Calculated properties

3C-silicon carbide, +3% biaxial (110) strain at constant perpendicular cell length
functional: GFN1-xTB (tight binding)
theoretical Eg^dir: 3.595 eV
measured: unstrained SiC (3C, F-43m): smallest direct gap 6.0 eV (298 K)

B1 barium telluride, ε_[001] = +0.75%, uniaxial
functional: DFT-PBEsol
lowest ω_opt(Γ) (< 0 if imaginary): 89.61 cm^-1
orientation-averaged phonon thermal conductivity at 300 K: 7.511 W m-1 K-1
in-plane (⊥ c) lattice thermal conductivity at 300 K: 7.840 W m-1 K-1
c-axis lattice thermal conductivity at 300 K: 6.852 W m-1 K-1
directionally averaged lattice thermal conductivity at 300 K without isotope scattering: 7.714 W m-1 K-1

defect chalcopyrite mercury gallium telluride
functional: DFT-PBEsol
orientationally averaged effective hole mass (harmonic average): 0.146 mₑ
polycrystalline shear modulus in the Voigt-Reuss-Hill approximation: 17.69 GPa
VRH-averaged elastic modulus E: 44.57 GPa
elastic constant C11: 45.26 GPa
elastic constant C12: 19.51 GPa

AgBiCl4, nanosheet, in the unit cell of NaBiCl4
functional: DFT-PBEsol
theoretical Eg^dir: 1.567 eV

body-centered cubic sodium, at 8 gigapascals
functional: PW91
theoretical electronic band gap: 0.0 eV
measured: Na (bcc, Im-3m) at ambient pressure: band gap 0 eV (a metal, no gap)

BeSnS2 (P3m1)
functional: DFT-PBEsol
lowest ω_opt(Γ) (< 0 if imaginary): 58.99 cm^-1

GaAlAs2 (P3m1), Pb substituting for Ga (site 2 of 3), 1 in 9
functional: DFT-PBEsol
unit cell dimension a: 4.028 Å
length of lattice vector c: 19.91 Å
avg. dopant–NN distance (4 neighbors): 2.751 Å
relative change in volume per atom: 2.209 %

Fe2ReO6 (P42/mnm)
functional: r²SCAN+rVV10
maximal altermagnetic spin-splitting energy: 0.60 eV
mean altermagnetic band splitting: 0.107 eV
E(lowest non-altermagnetic order) − E(lowest altermagnetic order): 40.2 meV per magnetic atom

RbHClF (No. 8)
functional: DFT (r2SCAN)
G-modulus: 4.5 GPa
Young's modulus E: 12.1 GPa

Al2PSb (P-4m2), +2.4% uniaxial strain along [110]
functional: DFT-PBEsol
V/N: 25 Å^3/atom

fcc lithium
functional: vdW-DF2
V/N: 19 Å^3/atom
measured: volume 21.35 Å³/atom (diffraction)

hexagonal tungsten carbide (No. 187), ε_[0001] = +2.4%, uniaxial
functional: DFT-PBEsol
300 K lattice-scattering resistivity in the basal plane: 13.69 μΩ cm
phonon contribution to the c-axis resistivity at 300 K: 8.724 μΩ cm
λ: 0.129
electronic MFP λe (T = 300 K): 27.15 nm
measured: unstrained WC (P-6m2): resistivity 19 μΩ cm

LuAu2 (I4/mmm)
functional: DFT (r2SCAN)
in-plane ρ0 × λ (⊥ c): 16.62 10⁻¹⁶ Ω m²
product of resistivity and electron mean free path along the c direction: 13.96 10⁻¹⁶ Ω m²

LaRu2Si2 (I4/mmm)
functional: DFT-PBEsol
DOS near EF (about ±0.2 eV): 0.436 states/eV per atom
orientationally averaged unscreened plasma frequency: 4.310 eV
Drude plasma frequency for light polarized in the basal plane: 3.429 eV
intraband plasma frequency ωp (E ∥ c): 5.676 eV
⟨ρλ⟩ (orientational average): 15.37 10⁻¹⁶ Ω m²
in-plane ρ0 × λ (⊥ c): 23.52 10⁻¹⁶ Ω m²

Pb2MnB2O6 (P21/c)
functional: PBE+U
formation energy: -2.2 eV per atom

HfWCN (No. 156)
functional: DFT-PBEsol
⟨ρλ⟩ (orientational average): 15.43 10⁻¹⁶ Ω m²
in-plane ρ0 × λ (⊥ c): 10.77 10⁻¹⁶ Ω m²
product of resistivity and electron mean free path along the c direction: 115.9 10⁻¹⁶ Ω m²
Hill-averaged Poisson ratio: 0.239
polycrystalline longitudinal sound velocity: 6.248 km s⁻¹
isotropic aggregate VS: 3.657 km s⁻¹